First-principles data

Compound  Space group  Case  Functional  Remark  Result  experiment
HfZrCu(101) surface  Fmmm  -  DFT-r2SCAN  -  E_vac − E_F 3.8 eV  -
La2FeIr2  Immm  -  DFT-r2SCAN  -  largest sphere-integrated spin magnetic moment 3.08 Bohr magnetons  -
NaSbTe2  R3m  -  DFT-r2SCAN  -  atomic volume 32 Å³ per atom  -
Rb2AuH5  I4mm  (001) in-plane biaxial strain of +1.2%  HISS+SOC  -  theoretical band-gap energy 2.9 eV  -
BaCmCl5  C2/c  -  r2SCAN+rVV10  -  minimum Cm–Cl interatomic distance 2.77 Å; nearest-neighbour Ba–Cl distance 3.17 Å  -
ordered GeSe1.5S0.5(20-1) surface  Cm  outermost layer Se, subsurface S, from the bulk band edges  DFT-HSE06  -  surface electron affinity 4.4 eV  -
Pu5Os3  I4/mcm  -  DFT-r2SCAN  -  atomic volume 22 Å³ per atom  volume = 20.96 Å³/atom (diffraction)
BaPdZn2Ge  Imm2  external pressure of 2 GPa  PET-MAD-S 1.6 (machine-learned potential)  -  min. optical phonon freq. at Γ (imag. as negative) 39.14 1/cm  -
C7H10O6  P21  -  r2SCAN+rVV10 shifted to the HSE06 gap  -  static refractive index n(0) 1.59; ε_∞ 2.53; refractive index at 589 nm 1.60; static electronic birefringence 0.097; birefringence at a wavelength of 589 nm 0.103; constringence 69  -
C56H62Sn2  P-1  -  rVV10  -  atomic volume 9 Å³ per atom  -
Fr2Te  Fm-3m  -  r2SCAN+rVV10  -  avg. Bader vol. (Fr) 48.7 Å^3; avg. Bader vol. (Te) 65.2 Å^3  -
BeHgCd2S4  R3m  -  DFT-PBEsol  doubtful  ε_∞ (isotropic average) 7.085; n_∞ (orientational average) 2.662  -
Fe4Ni15Zn  P4/mmm  -  DFT-r2SCAN  -  atomic volume 11 Å³ per atom  -
Y2Ni2Ga7Ge  I4mm  -  DFT-r2SCAN  -  EFG V_zz (Ge) 13.1 ×10²¹ V/m²; EFG asymmetry (Ge) 0.00; abs(C_Q) for Ge 62.2 MHz; max. NQR freq. (Ge) 10.4 MHz  -
TiSn2Se6  C2/m  (001) in-plane biaxial strain of -2%  rVV10  without LO-TO splitting  highest phonon wavenumber at q = 0 (without LO–TO splitting) 249 1/cm  -
Rb3SeF  Pm-3m  -  r2SCAN+rVV10 shifted to the HSE06 gap  -  direct optical absorption onset E_onset at 10 μm⁻¹ 4.07 eV; direct optical absorption coefficient α at λ = 589 nm 0.00 per μm; ideal solar cell efficiency for a 0.5 μm thick absorber with direct absorption only 3.9 %  -
Hf2PSe2  R-3m  -  PBEsol with spin–orbit coupling  -  plasma frequency 3.9 eV; rms electron speed at E_F 0.69 ×10⁶ m/s; spin-summed density of states at the Fermi energy 0.26 per eV per atom; dimensionless electron–phonon coupling (EPC) strength λ 0.39; λ_tr 0.53; median phonon energy weighted by α_tr²F(ω)/ω 11 meV  -
ordered Hf2.5Zr1.5N  Ibam  -  DFT-r2SCAN  -  resistivity × MFP, worst axis 22.7 ×10⁻¹⁶ Ω m²; charge-current spin polarization P_j 5 %  -
SrLa2S2F4  I4/mmm  -  DFT-r2SCAN  -  energy above the ground-state hull 1 meV/atom; cohesive energy 5.84 eV per atom; density 5.15 g/cm^3  -
AcCuTeO6  P312  -  mBEEF  -  largest atomic spin magnetic moment 0.978 Bohr magnetons  -
Mg3Te2Se  Cc  point defect N_Te, 4a site at (0.39, 0.25, 0.64)  r2SCAN+rVV10 with HSE06 band edges  further charges may be stable  FWHM at 300 K of the luminescence from electron capture by a centre of charge 0 0.35 eV  -
Zr2IrSi  Amm2  -  DFT-r2SCAN  -  volume-normalised absorption cross-section of a small spherical particle in water over 400–700 nm 14 μm²/μm³; volume-normalised absorption cross-section of a small spherical particle in water over 700–1350 nm 3.6 μm²/μm³  -
cubic BaSnO3  Pm-3m  electron transport  r2SCAN with spin–orbit coupling  -  Seebeck coefficient S at T = 300 K and doping concentration 1e+18 cm⁻³ -286 uV/K; Seebeck coefficient S at T = 300 K and doping concentration 1e+19 cm⁻³ -115 uV/K; Seebeck coefficient S at T = 300 K and doping concentration 1e+20 cm⁻³ -29 uV/K  -
Ge2VSe4  R-3m  -  r2SCAN+rVV10  -  formation energy from the elements -0.5 eV per atom  -